rock-salt NbC: theory against experiment

Entropy at 300 K: calculated: PET-OMAD-S (machine-learned potential) 40.62 J/(K mol NbC); PBEsol 34.14 J/(K mol NbC); LDA 34.5 J/(K mol NbC); PBE 36.76 J/(K mol NbC) | expt.: 35.4 J/(mol K) (standard entropy, 298 K)
Debye temperature: calculated: PBEsol 772.3 K; vdW-DF3-opt2 762 K; r²SCAN+D4 776 K; HSE06 798.6 K; PBE 755.1 K; WC 770 K; LAK 767 K; r2SCAN 768.1 K; rev-vdW-DF2 760 K; PBE0 808 K; HSEsol 816 K; LDA 785.3 K; revTPSS 767 K; revPBE+D3 781 K | expt.: 790 K (calorimetric, T³ term of the low-temperature heat capacity); 740 K (NaCl type, from elastic constants); 637 K (NaCl type, 298 K, diffraction, X-ray Debye-Waller factors)
Band gap: calculated: LDA 0.00 eV; rev-vdW-DF2 0.00 eV; r2SCAN 0.00 eV; SCAN 0.00 eV; HSE06 0.00 eV; MS2 0.00 eV; PBE 0.00 eV; rVV10 0.00 eV; PBEsol 0.00 eV; MS-B86bl 0.00 eV; HISS 0.00 eV; BLYP 0.00 eV; RPBE+SOC 0.00 eV; optB86b-vdW 0.00 eV | expt.: 0 eV (a metal, no gap)
Heat capacity at 300 K: calculated: PET-OMAD, quasi-harmonic to first order, at constant pressure, on a structure that the potential relaxed and DFT didn't, by a learned potential 38.6 J/(K mol NbC); PBEsol, quasi-harmonic to first order, at constant pressure 37.8 J/(K mol NbC); PET-OMAD-S (machine-learned potential) 38.5 J/(K mol NbC); PBEsol 37.42 J/(K mol NbC); LDA 37.22 J/(K mol NbC); r²SCAN+rVV10, quasi-harmonic to first order, at constant pressure, with the electrons' part, if any 38.2 J/(K mol NbC); r²SCAN, quasi-harmonic to first order, at constant pressure 38.4 J/(K mol NbC); r2SCAN 38.4 J/(K mol NbC); PBE 38.28 J/(K mol NbC); r²SCAN, quasi-harmonic to first order, at constant pressure, with the electrons' part, if any 38.4 J/(K mol NbC) | expt.: 36.8 J/(mol K) (heat capacity, 298 K); 36.74 J/(mol K) (heat capacity, 296.11 K)
TO phonon: calculated: PBE0 549 cm⁻¹; RPBE 505 cm⁻¹; optB86b-vdW 530 cm⁻¹; LDA 551 cm⁻¹; rVV10 498 cm⁻¹; PBE 517 cm⁻¹; r2SCAN 511 cm⁻¹; revTPSS 547 cm⁻¹; r²SCANh 522 cm⁻¹; PBEsol 541 cm⁻¹; revPBE 508 cm⁻¹; PET-OMat, harmonic, on a structure that the potential relaxed and DFT didn't 477 cm⁻¹; LAK 502 cm⁻¹; HSE06 547 cm⁻¹ | expt.: 17 THz, or 567 cm⁻¹ (zone-centre optical mode, TO and LO not distinguished)
Lattice thermal conductivity at 300 K: calculated: r2SCAN 230 W/(m K) | expt.: 14.2 W/(m K) (thermal conductivity, 298 K); 0.14 W/(cm K), or 14 W/(m K) (thermal conductivity, fcc B1, 298 K)